## Cu3FeRh4O9 (P-6m2, no. 187)
r²SCAN+U+rVV10 results
E_f: -0.98 eV atom⁻¹

## D03 triiron aluminide
r²SCAN+D4 results
E_f: -0.15 eV atom⁻¹
measured: formation enthalpy = -78 kJ/mol (assessed experimental data)